Computed values

| compound | symmetry | case | theory | result | measured |
|---|---|---|---|---|---|
| Sr2Ag3Zn4Al | No. 115 | - | r2SCAN meta-GGA | hull distance 56 meV per atom; cohesive energy Ec 2.39 eV per atom; DOS at EF 0.52 per eV per atom; bare Sommerfeld coefficient 12.4 mJ/(mol K²); crystal density 6.10 g/cc | - |
| Ca2NbPt3Si4 | No. 115 | - | r2SCAN meta-GGA | hull distance 68 meV per atom; cohesive energy Ec 5.52 eV per atom; DOS at EF 0.40 per eV per atom; bare Sommerfeld coefficient 9.4 mJ/(mol K²); crystal density 8.05 g/cc; spin-orbit-corrected formation energy per atom -0.886 eV per atom | - |
| FeNi2ZnN | P4/mmm | - | r2SCAN meta-GGA | hull distance 21 meV per atom; cohesive energy Ec 4.21 eV per atom; DOS at EF 0.37 per eV per atom; bare Sommerfeld coefficient 4.35 mJ/(mol K²); crystal density 7.91 g/cc | - |
| BaPd2Bi2 | No. 11 | - | r²SCAN+rVV10 | hull distance 0.0 meV per atom; cohesive energy Ec 3.95 eV per atom; DOS at EF 0.48 per eV per atom; bare Sommerfeld coefficient 5.70 mJ/(mol K²); crystal density 9.80 g/cc; spin-orbit-corrected formation energy per atom -0.671 eV per atom | - |
| Sr2BiZnO5 | No. 36 | - | r2SCAN meta-GGA | hull distance 78 meV per atom; cohesive energy Ec 4.47 eV per atom; DOS at EF 0.20 per eV per atom; bare Sommerfeld coefficient 4.32 mJ/(mol K²); crystal density 6.77 g/cc; spin-orbit-corrected formation energy per atom -2.020 eV per atom | - |
| Ni4ZnAl | No. 12 | - | PBEsol+DMFT | electronic specific heat coefficient 12.906 mJ/(mol K²) | - |
| niobium arsenide (NbAs) | No. 109 | - | PBEsol+DMFT | electronic specific heat coefficient 0.300 mJ/(mol K²) | Sommerfeld coefficient 0.09 mJ/(mol K²) (below 7 K, by thermal relaxation calorimetry, on three single crystals together) |
| Mn6FeRu | No. 65 | - | r2SCAN meta-GGA | hull distance 15 meV per atom; cohesive energy Ec 3.85 eV per atom; DOS at EF 0.34 per eV per atom; bare Sommerfeld coefficient 6.40 mJ/(mol K²); crystal density 7.40 g/cc | - |
| YNi4Cu8 | I4/mmm | - | r2SCAN meta-GGA | hull distance 35 meV per atom; cohesive energy Ec 4.24 eV per atom; DOS at EF 0.48 per eV per atom; bare Sommerfeld coefficient 14.7 mJ/(mol K²); crystal density 8.54 g/cc | - |
| MoSi2-type FeAl2 | - | - | r2SCAN meta-GGA | mean linear thermal expansivity at 300 K 8.276 10⁻⁶/K; macroscopic Grüneisen parameter at 300 K 1.470; Cp at 300 K 63.03 J/(mol K); entropy at 298.15 K 57.24 J/(mol K) | FeAl2 (phase not stated): linear thermal expansion coefficient 11.2 10⁻⁶/K (293 K) |
| dimanganese nitride (Mn2N) | No. 194 | at p = 2 GPa | PBEsol+DMFT | electronic specific heat coefficient 9.459 mJ/(mol K²) | - |
| Ti2SnSe6 | P-31m | at 2 GPa | PBEsol+DMFT | electronic specific heat coefficient 5.319 mJ/(mol K²) | - |
| LaBiCu2O2S2 | No. 99 | - | r2SCAN meta-GGA | 50 K vibrational entropy 39.2 J/(mol K); 100 K vibrational entropy 100.8 J/(mol K); 200 K vibrational entropy 197.6 J/(mol K); 298 K vibrational entropy 266.4 J/(mol K); 600 K vibrational entropy 398.4 J/(mol K); 1000 K vibrational entropy 498.4 J/(mol K) | - |
| Ni3Sn4 | C2/m | - | r2SCAN meta-GGA | Cp(300 K) 173.6 J/(mol K); specific heat capacity at 300 K 0.266 J g⁻¹ K⁻¹; electronic heat capacity 2.1 J/(mol K) | heat capacity 177 J/(mol K) (298 K) |
| SrZnSi | P-6m2 | - | r2SCAN meta-GGA | hull distance 24 meV per atom; cohesive energy Ec 3.14 eV per atom; DOS at EF 0.35 per eV per atom; bare Sommerfeld coefficient 2.49 mJ/(mol K²); crystal density 4.19 g/cc | SrZnSi (Ni2In type, P63/mmc): density 4.13 g/cm³ (direct density measurement) |
| Cu2AuSbS4 | I-42m | - | r2SCAN meta-GGA | hull distance 99 meV per atom; cohesive energy Ec 3.38 eV per atom; DOS at EF 0.04 per eV per atom; bare Sommerfeld coefficient 0.80 mJ/(mol K²); crystal density 5.77 g/cc; spin-orbit-corrected formation energy per atom -0.178 eV per atom | - |